DFT results

Task: estimate the r2SCAN result for the Pd-Pt-Ga compound Pd₇Pt₂Ga₂ [Imm2].
Answer: resistivity–mean free path product along the worst axis 22.0 ×10⁻¹⁶ Ω m²

Q: What does r²SCAN+rVV10 give for amorphous Al–Si–Ti–O (30.3 at.% Al, 6.1 at.% Si, 1.9 at.% Ti and 61.6 at.% O) (remark: a learned potential made the glass)?
A: The harmonic vibrational heat capacity per unit mass at 500 K is 0.992 J/g·K and the harmonic vibrational heat capacity per unit mass at 600 K is 1.05 J/g·K.

Task: estimate the HSE06+D3 result for C₃₂H₂₂O₂ [P2₁/c] (2 GPa).
Answer: calculated E_gap 2.19 eV

Task: estimate the r2SCAN result for the Mn-Co compound MnCo₂ [P3̄m1].
Answer: volume 11.8 Å^3/atom

Task: estimate the r2SCAN result for the barium zinc tin germanide Ba₂Zn₄Sn₃Ge [P4̄m2].
Answer: 5p-projected electron count per Sn site in the occupied bands 3.8, tin 5p band centre (filled states only, Fermi level at zero) -2.41 eV, 4s-projected electron count per Ge site in the occupied bands 1.8, germanium 4s band centre (filled states only, Fermi level at zero) -8.04 eV, 4p-projected electron count per Ge site in the occupied bands 3.4 and germanium 4p band centre (filled states only, Fermi level at zero) -2.58 eV

Q: What does r2SCAN give for the manganese cobalt arsenide MnCoAs₂ [P3̄m1]?
A: The volume is 15.4 Å^3/atom.

Task: estimate the rVV10 result for Sn2S3Te [Pm] (on the lattice of W2S3Te).
Answer: frequency of the lowest Γ-point optical mode (negative values denote imaginary frequencies) 58.13 cm-1

Q: What does r²SCAN+rVV10 give for the cerium protactinium telluride CePaTe₄ [Imm2]?
A: The mean atoms-in-molecules (AIM) basin volume for Ce is 21.8 Å³, the mean atoms-in-molecules (AIM) basin volume for Pa is 22.5 Å³ and the mean atoms-in-molecules (AIM) basin volume for Te is 36.0 Å³.

Task: estimate the HSE06 result for the (0001) face of iron scandium fluoride Fe₂ScF₉ [P3̄m1] (outermost layer half a plane of F, subsurface Fe, from the bulk band edges).
Answer: surface IP 12.33 eV

Task: estimate the r²SCAN+rVV10 result for CsYBe2Br8 [R-3].
Answer: effective mass of electrons in the (001) plane 2.2 m_e and effective electron mass in the c direction 21 m_e

Task: estimate the r2SCAN result for CaLaNi4Ge4 [P4/mmm].
Answer: mean imaginary dielectric constant ε₂ due to interband transitions at wavelengths of 800 to 2500 nm 24

Q: What does HSE06 give for interstitial Ru diffusion in 4H-silicon carbide [P6₃mc] (q = 0)?
A: The migration barrier in the (0 0 1) plane is 1.70 eV.

Task: estimate the r²SCAN+rVV10 result for the cesium bismuth fluoride Cs₅BiF₂ [Cmcm].
Answer: 2p-projected electron count per F site in the occupied bands 5.9 and mean energy of the filled fluorine 2p states measured from the valence band edge -5.01 eV

Q: What does r2SCAN give for Pd2Ga [Pnma]?
A: The formation enthalpy is -0.65 eV/atom.
When it is measured, the formation enthalpy is -193.2 kJ/mol, or -0.6675 eV/atom (powder, direct synthesis calorimetry).

Q: What does PBEsol give for the (1 1 1̄) face of zinc zirconium nitride ZnZr₄N₆ [C2/m]?
A: The specific surface energy is 1.26 J/m^2.

Q: What does r2SCAN give for RbTlBe2F6 [Imma]?
A: The mean atoms-in-molecules (AIM) charge on Rb is 0.92 e, the mean atoms-in-molecules (AIM) charge on Tl is 0.90 e, the mean atoms-in-molecules (AIM) charge on Be is 1.78 e and the mean atoms-in-molecules (AIM) charge on F is -0.90 e.

Task: estimate the a learned potential, harmonic, on a structure that the potential relaxed and DFT didn't result for K₂CdGeS₄ [I4̄2m].
Answer: minimum optical mode frequency at Γ from a machine-learning force field (MLFF, imaginary modes negative) 76 cm-1, maximum phonon frequency at Γ from a machine-learned interatomic potential (no NAC) 393 cm-1, lowest cell-doubling zone-boundary phonon frequency (MLIP, imaginary modes shown as negative) 38 cm-1, frequency of the most unstable phonon mode with a machine-learned interatomic potential (negative, or 0 if all modes are stable) 0 cm-1, highest phonon wavenumber calculated with a machine-learning force field 418 cm-1 and MLIP-predicted mean phonon wavenumber 188 cm-1

Q: What does HSE06 give for C14H16N4O3 [P-1]?
A: The calculated E_gap is 3.34 eV.

Q: What does r²SCAN+U and HSE06 give for double perovskite Mn₂CrSbO₆?
A: The highest polar LO phonon frequency is 757 cm-1.

Task: estimate the r2SCAN result for the (0 0 1) face of calcium palladium silicide CaPdSi [P2₁/c] (outermost layer Pd, subsurface Ca).
Answer: displacement of surface palladium atoms away from the middle of the slab -0.17 Å

Q: What does r2SCAN give for TiCrSi [P-62m]?
A: The ε2 at 0.5 eV excluding the intraband (Drude) term is 39, the ε2 at 0.75 eV excluding the intraband (Drude) term is 27, the ε2 at 1 eV excluding the intraband (Drude) term is 26, the ε2 at 1.25 eV excluding the intraband (Drude) term is 28, the ε2 at 1.5 eV excluding the intraband (Drude) term is 37 and the ε2 at 2 eV excluding the intraband (Drude) term is 22.

Q: What does r²SCAN+rVV10 shifted to the HSE06 gap give for FrBiSe2 [R-3m]?
A: The static refractive index n(0) is 2.96, the ion-clamped dielectric constant is 8.77, the refractive index at a wavelength of 589 nm is 3.56, the double refraction at long wavelengths is 0.241, the optical birefringence at 589 nm is 0.511 and the optical absorption edge at 1 μm⁻¹ (direct transitions only) is 2.19 eV.

Q: What does r2SCAN give for the Ti-Mn compound Ti₃Mn [Cmcm]?
A: The zz component of the Mn electric-field-gradient tensor in its principal axis system is -1.56 ×10²¹ V/m², the Mn quadrupolar asymmetry parameter ηQ is 0.93, the Mn NQCC (absolute value) is 12.4 MHz and the Mn NQR frequency ν_NQR (highest line) is 3.33 MHz.

Task: estimate the r²SCAN with HSE06 band edges result for Ta on Li's site in Li5TaO5 [C2/m] (site 4i at 0.29 0 0.15) (remark: further charges may be stable).
Answer: unpaired-electron count n_unp at a net charge of +4 0.00, unpaired-electron count n_unp at a net charge of +3 1, unpaired-electron count n_unp at a net charge of +2 0.00, unpaired-electron count n_unp at a net charge of 0 2 and unpaired-electron count n_unp at a net charge of -1 3